Simulation summary

formula; symmetry; case; theory; remark; calculated smallest valence-to-conduction band gap at the same k-point [eV]; experimental value
B2NP; P3m1; -; GW (G0W0@PBE); -; 1.835; -
La2ScAl3O9; Cmmm; -; WC; -; 2.441; -
ZnO; F-43m; +2% uniaxial strain along [001], other dimensions held; PBE0@PBE; -; 3.110; unstrained ZnO (zinc blende, F-43m): band gap 3.27 eV
wurtzite ZnS; P63mc; -; LDA; -; 2.192; band gap 3.91 eV (2H, 2 K, gap at Gamma)
2H-SiC; -; -1.2% uniaxial strain along [0001]; WC; -; 3.794; unstrained SiC (3C, F-43m): smallest direct gap 6.0 eV (298 K)
SnSiO4; I-4; -1.2% uniaxial strain along [001]; r2SCAN; -; 4.198; -
ordered In0.25Ga0.75N; I-42m; -; PBEsol; -; 0.978; In0.25Ga0.75N (alloy, wurtzite, P63mc): band gap 2.71 eV (film, spectroscopic ellipsometry)
chalcopyrite AgGaS2; I-42d; -; HSE06@PBE; -; 2.168; band gap 2.76 eV (298 K)
ordered AgIn0.5Ga0.5O2; P-6m2; -; LDA+U; -; 0.892; -
CaMg2Bi2; P-3m1; at 2 GPa; HSE06@PBE; -; 1.363; -
chalcopyrite Ga0.5In0.5As; -; -; HSE03; -; 0.689; Ga0.5In0.5As (alloy, F-43m): band gap 0.72 eV (polycrystal, 300 K, direct, n = 5e16 to 2.5e18 cm-3, photoconductivity)
Ge2CO6; C222; on the lattice of Si2CO6; HSE06@PBE; -; 6.142; -
ordered PbZr0.5Ti0.5O3; P4mm; -; GW (G0W0@PBE); -; 3.563; -
wurtzite CdTe; -; at 1.5 GPa; HSE06@PBE; -; 1.495; CdTe (wurtzite, P63mc): band gap 1.53 eV (nanostructure, micro-photoluminescence)
ordered InP0.5As0.5; P-4m2; -; HSE06@PBE; -; 0.767; -
wurtzite AlN; -; +0.75% uniaxial strain along [11-20]; HSE06@PBE; -; 5.468; unstrained AlN (2H, P63mc): band gap 6.05 eV (direct)
MgZn2S3; I-4m2; -; MS2; -; 2.952; -
half-Heusler HfPtGe; -; +2% biaxial strain in the (110) plane; GW (G0W0@PBE); -; 1.252; -
Sn2GeSe6; C2/m; -; PBE+D3(BJ); doubtful: the gap is so narrow that the bands may be crossed or inverted; 0.192; -
NaCl-type SrTe; -; -; GW (G0W0@PBE); -; 3.670; smallest direct gap 3.6 eV (optical spectroscopy)
Li2GeMoO6; R-3; -; r2SCAN; -; 2.871; -
LuBi2O4Br; P4/mmm; on the lattice of LuBi2O4Cl; HSE06@PBE; -; 2.787; -
β-SrCN2; R-3m; +1.6% biaxial strain in the (0001) plane; HSE06@PBE; -; 5.294; -
rhombohedral Bi2Se3; R-3m; sheet, 2 layers; PBEsol+D3; -; 0.562; Bi2Se3 (tetradymite-type layered, R-3m): optical gap 0.58 eV (few layers, film, 4 layers, optical absorption)
Li2CaGeO4; I-42m; -; GW (G0W0@PBE); -; 6.719; -
HfPtS4; P2/m; -0.8% uniaxial strain along [001]; HSE06@PBE; -; 1.749; -
hexagonal GaN; -; -1% uniaxial strain along [0001]; GW (G0W0@PBE); -; 3.155; unstrained GaN (P63mc): band gap 3.4 eV (bulk)
Ca2ZrPbO6; P4/mmm; -; PW91; -; 2.098; -
Ba2CuO2Cl; R-3m; +1% uniaxial strain along [0001]; HSE06; -; 3.967; -
InSc3N4; Pmm2; -; PBE; -; 1.526; -
tetragonal rutile SnO2; -; +0.75% shear strain between [100] and [001]; GW (G0W0@PBE); -; 1.734; unstrained SnO2 (P42/mnm): band gap 3.6 eV (bulk)
NaSnP; P63mc; -; r2SCAN+D3(BJ); -; 1.660; -